[Boltzmann equation in r²SCAN+rVV10] Sc2TeSe2 (space group Immm, No. 71): relative coherence contribution to the lattice thermal conductivity at 300 K (BTE, r2SCAN) = 2.24 %, κL anisotropy (max/min) at 300 K from the r²SCAN phonon BTE = 1.73, smallest eigenvalue of the κL tensor at 300 K (r2SCAN-BTE) = 4.40 W/(m·K), average relative linewidth ⟨Γ/ω⟩ at 300 K from the r2SCAN phonon Boltzmann equation = 1.84 %, mean κ_lat at T = 300 K obtained by solving the phonon Boltzmann equation with r2SCAN force constants = 6.47 W/(m·K)
[Boltzmann equation in r²SCAN] Lu2CrTh3O12 (space group Cm, No. 8): relative coherence contribution to the lattice thermal conductivity at 300 K (BTE, r2SCAN) = 15.80 %, r2SCAN anisotropy ratio (max/min) of the lattice thermal conductivity κL at 300 K = 1.1, lattice thermal conductivity along the least conductive direction at 300 K (r2SCAN) = 2.40 W/(m·K), mean phonon Γ/ω (r2SCAN, 300 K) = 2.6 %, mean κ_lat at T = 300 K obtained by solving the phonon Boltzmann equation with r2SCAN force constants = 2.48 W/(m·K)
[Boltzmann equation in r²SCAN] wolframite-type scandium tantalate (space group P2/c, No. 13): relative coherence contribution to the lattice thermal conductivity at 300 K (BTE, r2SCAN) = 4.09 %, κL anisotropy (max/min) at 300 K from the r²SCAN phonon BTE = 1.76, smallest eigenvalue of the κL tensor at 300 K (r2SCAN-BTE) = 6.74 W/(m·K), average relative linewidth ⟨Γ/ω⟩ at 300 K from the r2SCAN phonon Boltzmann equation = 1.58 %, Tr(κL)/3 (r2SCAN, T = 300 K) = 9.45 W/(m·K)
[Boltzmann equation in r²SCAN+rVV10] 3R-molybdenum diselenide (space group R3m, No. 160): relative coherence contribution to the lattice thermal conductivity at 300 K (BTE, r2SCAN) = 0.07 %, lattice thermal conductivity anisotropy κ_max/κ_min at 300 K (dispersion-corrected r2SCAN) = 19.7, smallest eigenvalue of the κL tensor at 300 K (r2SCAN-BTE) = 2.51 W/(m·K), average frequency-normalised phonon broadening at 300 K from r2SCAN including dispersion interactions = 0.3 %, mean κ_lat at T = 300 K obtained by solving the phonon Boltzmann equation with r2SCAN force constants = 33.92 W/(m·K) [experiment: MoSe2 (P63/mmc): thermal conductivity = 30 W/(m K) (in the basal plane, 295 K, frequency-domain magneto-optical Kerr effect)]
[Boltzmann equation in r²SCAN] PtHfO4 (space group P2/c, No. 13): relative coherence contribution to the lattice thermal conductivity at 300 K (BTE, r2SCAN) = 1.11 %, κL anisotropy (max/min) at 300 K from the r²SCAN phonon BTE = 1.32, smallest eigenvalue of the κL tensor at 300 K (r2SCAN-BTE) = 17.39 W/(m·K), average relative linewidth ⟨Γ/ω⟩ at 300 K from the r2SCAN phonon Boltzmann equation = 0.85 %, mean κ_lat at T = 300 K obtained by solving the phonon Boltzmann equation with r2SCAN force constants = 19.30 W/(m·K)
[Boltzmann equation in r²SCAN] barium tritelluride (space group P-42_1m, No. 113): relative coherence contribution to the lattice thermal conductivity at 300 K (BTE, r2SCAN) = 13.23 %, κL anisotropy (max/min) at 300 K from the r²SCAN phonon BTE = 1.17, smallest eigenvalue of the κL tensor at 300 K (r2SCAN-BTE) = 0.59 W/(m·K), average relative linewidth ⟨Γ/ω⟩ at 300 K from the r2SCAN phonon Boltzmann equation = 3.65 %, Tr(κL)/3 (r2SCAN, T = 300 K) = 0.622 W/(m·K)
[Boltzmann equation in r²SCAN+rVV10] Al2SbSe4 (space group P4/nnc, No. 126): relative coherence contribution to the lattice thermal conductivity at 300 K (BTE, r2SCAN) = 5.93 %, κL anisotropy (max/min) at 300 K from the r²SCAN phonon BTE = 2.00, smallest eigenvalue of the κL tensor at 300 K (r2SCAN-BTE) = 2.17 W/(m·K), average relative linewidth ⟨Γ/ω⟩ at 300 K from the r2SCAN phonon Boltzmann equation = 1.31 %, mean κ_lat at T = 300 K obtained by solving the phonon Boltzmann equation with r2SCAN force constants = 2.89 W/(m·K)
[Boltzmann equation in r²SCAN] FeSi-type ruthenium monosilicide: relative coherence contribution to the lattice thermal conductivity at 300 K (BTE, r2SCAN) = 1.00 %, κL anisotropy (max/min) at 300 K from the r²SCAN phonon BTE = 1.00, smallest eigenvalue of the κL tensor at 300 K (r2SCAN-BTE) = 16.02 W/(m·K), mean phonon Γ/ω (r2SCAN, 300 K) = 0.7 %, mean κ_lat at T = 300 K obtained by solving the phonon Boltzmann equation with r2SCAN force constants = 16.02 W/(m·K)